| crystal | symmetry | system | method | remark | result | observed |
|---|---|---|---|---|---|---|
| K<sub>2</sub>HfTe<sub>3</sub> | P6<sub>3</sub>/mcm, No. 193 | - | derived from perturbation theory for the dielectric response (r2SCAN) | - | greatest of the three principal refractive indices 3.83; largest principal Born effective charge of Hf 11.13 e | - |
| CsTiO2 | I-4 | transition: Curie | r2SCAN+U fit to orders, Monte Carlo | - | Curie temperature from energy mapping 86 K | - |
| RbVNF<sub>3</sub> | P4mm, No. 99 | - | r²SCAN | - | magnetic moment per atom 0.00 μB/atom | - |
| RbMnTe<sub>2</sub> | I-4m2, No. 119 | - | r²SCAN | - | maximum local magnetic moment 4.16 μ_B; saturation magnetization 0.33 T; absolute DOS spin polarization at E<sub>F</sub> 100 %; energy advantage of parallel spin alignment over the best alternative arrangement 31 meV per magnetic atom | - |
| NbWRhAl | P4mm, No. 99 | - | PET-OMat-S (machine-learned potential) | without LO-TO splitting | top zone-centre optical mode 320 cm⁻¹ | - |
| hcp lutecium | - | - | PET-OMat-S (machine-learned potential) | - | lowest Γ-point phonon frequency excluding acoustic modes (imaginary reported as negative) 65.59 cm⁻¹ | - |
| ordered Ta<sub>0.5</sub>Nb<sub>0.5</sub>Bi | Imm2, No. 44 | - | LDA | - | crystallographic density D<sub>x</sub> 13.08 g/cm3; mean nearest-neighbor separation 2.834 Å; cell length a 3.773 Å; unit-cell edge length b 3.793 Å; cell length c 12.28 Å; mean distance between the bismuth site and the 6 closest atoms 2.839 Å | - |
| ferroelectric lithium metatantalate | - | - | PBEsol | - | G<sub>Hill</sub> 91.36 GPa; VRH Young's modulus 222.6 GPa; elastic stiffness coefficient c<sub>11</sub> 236.0 GPa; elastic stiffness coefficient c<sub>12</sub> 51.83 GPa; elastic stiffness coefficient c<sub>13</sub> 86.19 GPa; elastic stiffness coefficient c<sub>33</sub> 275.7 GPa | shear modulus 92.02 GPa (trigonal, 298 K, Hill average of measured adiabatic single-crystal elastic constants), Young's modulus 200 GPa (approximate value), C11 233 GPa (296 K, ultrasonic velocities), C12 46.5 GPa (at constant electric field, at about 296 K, from ultrasonic velocities, on a single crystal), C13 80 GPa (single crystal, 298 K, constant field), C33 275 GPa (trigonal, single crystal, constant electric field) |
| Mg<sub>3</sub>Ir<sub>2</sub>H<sub>5</sub> | Cm, No. 8 | - | PBEsol with the coupling to phonons | - | γ 5.18 mJ/(mol K²) | - |
| WHI<sub>2</sub> | Imm2, No. 44 | - | r2SCAN+U+rVV10 | - | calculated E<sub>g</sub> (direct) 2.60 eV | - |
| orthorhombic CZGeS | - | - | r2SCAN+rVV10 | - | magnetic moment per atom 0.00 μB/atom | - |
| Lu<sub>2</sub>SnO<sub>2</sub> | I4/mmm, No. 139 | - | r2SCAN+rVV10 | - | plasma energy (minimum over polarisation directions) 0.58 eV; α<sub>sol</sub> (flat surface) 44 %; LSPR quality factor −ε′/ε″ (λ = 633 nm) 0.54; reflectivity at 633 nm 66 %; visible light transmittance of a film 10 nm thick 94 %; reflectance contrast between polarisations at 633 nm 65 points | - |